PdTe2/BAs (110) metal-semiconductor junction by DFT (r2SCAN) → interface energy per unit area 1.14 J m-2
Sc2(CN2)3 (R-3c, No. 167), nitrogen-site vacancy by r2SCAN with HSE06 band edges (remark: further charges may be stable) → no. of unpaired electrons for defect charge +1 0.00, no. of unpaired electrons for defect charge 0 1, no. of unpaired electrons for defect charge -1 2
Cd4SSe3 (Pm, No. 6), -0.8% isotropic strain within the (001) plane by Stillinger-Weber (force field) → lowest optical phonon frequency at Γ (imaginary shown as negative) 76.54 1/cm
IrSb2 (P21/c) by G0W0 with spin-orbit coupling → computed energy band gap 0.8 eV [experiment: band gap = 0.98 eV (polycrystal, from high-temperature transport measurements)]
HfZr15O32 (P1, No. 1) by DFT (r2SCAN) → enthalpy of formation -3.7 eV per atom
AgTiF6 (P-1) by DFT (r2SCAN) → second-order elastic constant C24 -11.3 GPa, second-order elastic constant C25 -9.5 GPa, second-order elastic constant C26 1.6 GPa, second-order elastic constant C34 9.2 GPa, second-order elastic constant C35 5.7 GPa, second-order elastic constant C36 2.1 GPa
Na3VO3Se (R3c, No. 161) by DFT (r2SCAN) → closest V–O contact distance 1.69 Å, closest V–Se contact distance 2.36 Å, closest Na–O contact distance 2.40 Å
LaAuSi2 (Cmcm, No. 63) by DFT (r2SCAN) → volume-normalised absorption cross-section of a small spherical particle in water over 400–700 nm 13 μm²/μm³, volume-normalised absorption cross-section of a small spherical particle in water over 700–1350 nm 5.6 μm²/μm³
Hf3ZrS2Se6 (P3m1, No. 156), neutral selenium on the sulfur site (site 2 of 2), pure-element reservoirs, 36-atom supercell by MACE-MPA-0+D3(BJ) (machine-learned potential) → formation energy E_f 0.4 eV
KAmSe4 (P4/nbm, No. 125) by r2SCAN+rVV10 → ω_max 264 1/cm, phonon band centre 120 1/cm, Debye temperature ΘD based on the mean phonon frequency ⟨ω⟩ 229 K, width of the largest phonon bandgap 92 1/cm, ZPE 22.2 meV/atom, cv at 298 K 0.242 J/(g K)
mullite-type Bi2Ga4O9 by DFT (r2SCAN) → computed energy band gap 3.4 eV [experiment: band gap = 2.75 eV (powder)]
C12H14N4NiO6 (P-1) by r2SCAN+rVV10 → mean atomic volume 9 A^3/atom [experiment: volume = 9.86 Å³/atom (298 K, diffraction)]
InPS4 (C2221, No. 20) by r2SCAN+rVV10 → valence-band separation Ev1 − Ev2 0.25 eV
Ni3Te4 (R-3m, No. 166), 15 GPa by HISS → mean atomic volume 17 A^3/atom
Ca3Mg7Ag4 (C2/m, No. 12) by DFT (r2SCAN) → Re εr at 633 nm wavelength -18, imaginary part of the dielectric function at 633 nm 6.7
Nb4W3Mo2 (P-3m1, No. 164) by DFT (r2SCAN) → shear modulus 94.4 GPa, Young's modulus of elasticity 251 GPa, Poisson ratio (ν) 0.33, D_calc 12.4 g/cm^3, modulus of hydrostatic compression 243 GPa, universal anisotropy 0.39